VNi$_{2}$ (#139) by hybrid DFT (HSE06) => formation energy from the elements -0.14 eV per atom
Sc$_{2}$InO (#63) by DFT (r2SCAN) => V/N 17.5 Å3/atom
C7H8Cl3N4ORe (P-1) by r²SCAN+rVV10 shifted to the HSE06 gap => refractive index n (λ → ∞) 1.86, ion-clamped dielectric constant 3.44, index of refraction n for 589 nm light 1.92, optical birefringence (λ → ∞) 0.113, Δn(589 nm) 0.129, direct absorption onset at α = 1 μm⁻¹ 2.60 eV
GaCrSe3 (P21/m) by hybrid DFT (HSE06) => calculated monolayer energy gap 1.54 eV
Ti$_{6}$PtBi (#200) by DFT (r2SCAN) => maximum sphere-projected spin moment 0.29 μB
NiAsO$_{3}$ (#1) by hybrid DFT (HSE06) => calculated band gap 4.17 eV
Sc$_{6}$Zn$_{2}$ON (#225) by DFT (r2SCAN) => V/N 16.6 Å3/atom
HgAt (#216), at the lattice parameters of AgAt by LAK => near-Fermi-level density of states (DOS, window half-width ≈ 0.2 eV) 0.579 states/eV per atom, average electron speed at the Fermi level 5.127 10⁵ m/s
Ni$_{3}$Cu$_{3}$Sn$_{2}$ (#47), neutral Sn$_{Ni}$ center (next to 4 Cu, 4 Ni and 4 Sn), 32-site supercell by DFT (r2SCAN) => average outward displacement of the defect's nearest neighbors 0.076 Å, maximum atomic displacement in the host lattice 0.200 Å
BaIr (#166), under 2 GPa by DFT (PBEsol) (remark: doubtful) => electron spin polarization in an energy window around E$_{F}$ 15.38 %
Cr3Te4 (C2/m) by DFT (r2SCAN) => max. atomic moment 3.57 μB, spontaneous magnetization 0.66 T, modulus of the electron spin polarization P(E$_{F}$) 99 %, FM stabilisation energy against the most favourable competing order 30 meV per magnetic atom [measured: ordered moment = 2.68 μB (monoclinic, single crystal, for Cr, 3 K, field-dependent magnetization M(H)), saturation moment per atom = 0.986 μB (monoclinic)]
PdPt$_{9}$Ga$_{2}$ (#123) by DFT (r2SCAN) => bare intraband plasma frequency ħω_p 4.16 eV, minimum unscreened plasma energy over polarizations 3.69 eV, negative of the ratio of the real to the imaginary part of the permittivity at 633 nm 0.33, solar absorptivity of the opaque material 32 %, light transmittance τ$_{v}$ of a 10 nm layer 17 %, width of the hyperbolic region 0.00 eV
CaNbF$_{7}$(11-1) slab (#11), top layer F, then 3 F, from the bulk band edges by hybrid DFT (HSE06) => surface EA 4.35 eV
orthorhombic RbClO$_{4}$ by hybrid DFT (HSE06) => calculated band gap 8.00 eV
CrFeCoPb (#216) by DFT (r2SCAN) => formation energy from the elements 0.61 eV per atom
Co3Al9Si (P63/mmc) by DFT (r2SCAN) => Co 3d orbital occupancy per atom 8.1, cobalt 3d band centre (filled states only, Fermi level at zero) -2.30 eV, Al 3p orbital occupancy per atom 2.2, aluminum 3p band centre (filled states only, Fermi level at zero) -4.78 eV, Si 3p orbital occupancy per atom 2.9, silicon 3p band centre (filled states only, Fermi level at zero) -5.23 eV
Y$_{2}$MnGaC (#123) by DFT (r2SCAN) => density of states at the Fermi level 0.39 per eV per atom
Sr3Ni2In3 (C2/m) by DFT (r2SCAN) => shear modulus of elasticity 20.3 GPa, Young's modulus E 51.8 GPa, Poisson's ratio 0.28, mass per unit volume 5.54 g cm⁻³, incompressibility K 37.9 GPa, universal anisotropy factor A$_{U}$ 2.1
YNiSn3 (Pbcm) by DFT (r2SCAN) => ħω_p 3.39 eV, rms electron group velocity at E$_{F}$ 4.56 ×10⁵ m/s, ρλ 21.5 ×10⁻¹⁶ Ω m², lowest Drude plasma frequency 2.39 eV, maximum plasma frequency 3.82 eV, ρλ along the most favorable axis 16.7 ×10⁻¹⁶ Ω m²
VSb2 (I4/mcm), -1% biaxial strain in the (110) plane by DFT (PBEsol) => near-Fermi-level density of states (DOS, window half-width ≈ 0.2 eV) 0.813 states/eV per atom, elastic strain energy 2.883 meV/atom, ⟨σ$_{∥}$⟩ (tension positive) -2.486 GPa
Ba$_{2}$YInS$_{5}$ (#36), positive charge carriers (holes) by r²SCAN+SOC => thermopower at 300 K for a doping level of 1e+18 cm⁻³ 539 uV/K, thermopower at 300 K for a doping level of 1e+19 cm⁻³ 344 uV/K, thermopower at 300 K for a doping level of 1e+20 cm⁻³ 170 uV/K, thermopower at 300 K for a doping level of 1e+21 cm⁻³ 72 uV/K
rhombohedral Ba8As4Br3Cl (R-3m, No. 166) by r²SCAN+rVV10 => formation energy from the elements -1.93 eV per atom
Hg$_{3}$TeS$_{2}$ (#9) by r²SCAN+rVV10 => N(E$_{F}$) including spin-orbit coupling 0.001 per eV per atom
Nd$_{2}$MgRuO$_{6}$ (#14) by DFT (r2SCAN) => electron effective mass 13.00 m0
β-InSe, V$_{In}$ center, growth conditions giving the lowest defect formation energy by r²SCAN+rVV10 with HSE06 band edges => defect formation energy ΔH$_{D}$,q (q = +1, E$_{F}$ = E$_{V}$) 2.96 eV, defect formation energy ΔH$_{D}$,q (q = 0, E$_{F}$ = E$_{V}$) 2.34 eV, defect formation energy ΔH$_{D}$,q (q = -1, E$_{F}$ = E$_{V}$) 2.38 eV
SrInAlTe$_{4}$ (#125) by DFT (PBEsol) (remark: without LO-TO splitting) => ω$_{max}$(Γ) 316 cm^-1
Ba$_{2}$CdB$_{2}$O$_{6}$ (#12) by AM05 => direction-averaged optical dielectric constant 3.590, polarization-averaged long-wavelength refractive index 1.895
Y$_{3}$Ni$_{4}$B$_{4}$C$_{3}$ (#139) by DFT (r2SCAN) => Y 4d PDOS at E$_{F}$ (states/eV/Y atom) 0.31, Ni 3d PDOS at E$_{F}$ (states/eV/Ni atom) 0.46, B 2p PDOS at E$_{F}$ (states/eV/B atom) 0.15, C 2p PDOS at E$_{F}$ (states/eV/C atom) 0.096
Ti2GeN (P63/mmc) by DFT (r2SCAN) => formation energy from the elements -1.30 eV per atom
La$_{2}$IrAu$_{3}$Ge$_{4}$ (#99) by DFT (r2SCAN) => N(E$_{F}$) including spin-orbit coupling 0.34 per eV per atom
BaIrV$_{2}$O$_{8}$ (#147) by DFT (r2SCAN) => NN V–O separation 1.65 Å, NN Ir–O separation 1.96 Å, NN Ba–O separation 2.91 Å
Sr$_{2}$MgAsP (#36), positive charge carriers (holes) by HSE06+SOC => maximum S²σ/τ at 300 K 4.5 ×10¹⁰ W/(m K² s), maximum S²σ/τ at 600 K 15 ×10¹⁰ W/(m K² s), maximum S²σ/τ at 900 K 27 ×10¹⁰ W/(m K² s)